Simulation summary

Within r²SCAN, CGe6Si3 (space group R3m, no. 160) (+1% uniaxial strain along [0001]) is found to have a lattice constant a of 3.819 angstrom, a unit cell dimension c of 47.34 angstrom, a density of 4.433 g/cm³, a mean nearest-neighbour distance of 2.274 angstrom, a distance from germanium to the closest atom in its first coordination shell of 2.285 angstrom and a distance from Ge to its farthest first-shell neighbor of 2.477 angstrom.

Y2IrSi (space group Amm2) was studied in r²SCAN, where its lattice constant a equals 3.937 angstrom, its unit-cell parameter b equals 4.200 angstrom, its unit cell dimension c equals 10.64 angstrom, its density equals 7.517 g/cm³, its mean nearest-neighbour distance equals 2.722 angstrom and its distance from iridium to the closest atom in its first coordination shell equals 2.466 angstrom.

Y2Zr2Rh3 (space group R-3m) (-1% biaxial strain in the (0001) plane) was studied in r²SCAN, where its lattice constant a equals 4.550 angstrom, its unit cell dimension c equals 24.91 angstrom, its density equals 7.461 g/cm³, its mean nearest-neighbour distance equals 2.802 angstrom, its distance from rhodium to the closest atom in its first coordination shell equals 2.742 angstrom and its distance from Rh to its farthest first-shell neighbor equals 3.433 angstrom.

MgBe2S3 (space group Cc) was studied in r²SCAN, where its lattice constant a equals 6.265 angstrom, its unit-cell parameter b equals 10.97 angstrom, its unit cell dimension c equals 6.206 angstrom, its density equals 2.272 g/cm³, its mean nearest-neighbour distance equals 2.161 angstrom and its cell angle beta (conventional cell) equals 108.3 °.

Within r²SCAN, GaIr2Y5 (space group Fmmm, no. 69) is found to have a lattice constant a of 10.86 angstrom, a unit-cell parameter b of 10.87 angstrom and a unit cell dimension c of 13.32 angstrom.

Au5Ag (space group Amm2) was studied in r²SCAN, where its lattice constant a equals 4.810 angstrom, its unit-cell parameter b equals 2.914 angstrom and its unit cell dimension c equals 15.01 angstrom.

Within r²SCAN, CaCuIrLa (space group P3m1, no. 156) is found to have a lattice constant a of 4.722 angstrom, a unit cell dimension c of 5.053 angstrom, a density of 7.399 g/cm³ and a mean nearest-neighbour distance of 2.731 angstrom.

The point defect Sn_Ta (site 1 of 2) in CTaTi (space group R3m, no. 160) (1 in 8) was studied in r²SCAN, where its lattice constant a equals 6.120 angstrom, its unit cell dimension c equals 15.14 angstrom, its average distance from the impurity site to the 3 nearest atoms equals 2.527 angstrom and its change in average atomic volume equals 1.304 %.

Within HSEsol, Ga2Y (space group P6/mmm, no. 191) is found to have a lattice constant a of 4.154 angstrom and a unit cell dimension c of 4.086 angstrom. In the lab, Ga2Y (P6/mmm) shows a = 4.2, c = 4.1 Å.

zircon-type CeO4V was studied in HSEsol, where its lattice constant a equals 7.334 angstrom and its unit cell dimension c equals 6.427 angstrom. Measurements on CeO4V (I41/amd) find a = 7.377, c = 6.485 Å (zircon, powder x-ray diffraction).

Within r²SCAN, the point defect As_O (next to 4 Ca) in pyrochlore Ca2O7Ta2 (1 in 28) is found to have a lattice constant a of 10.57 angstrom, an average distance from the impurity site to the 4 nearest atoms of 2.611 angstrom and a change in average atomic volume of 3.418 %.

GaMnPd2 (space group Fm-3m, no. 225) (at 20 GPa) was studied in PBEsol, where its lattice constant a equals 5.911 angstrom, its density equals 10.86 g/cm³, its mean nearest-neighbour distance equals 2.559 angstrom, its distance from manganese to the closest atom in its first coordination shell equals 2.559 angstrom, its distance from Mn to its farthest first-shell neighbor equals 2.559 angstrom and its relative volume change equals -8.915 %. As measured, GaMnPd2 (L2_1, Fm-3m) at ambient pressure has a = 6.18 Å.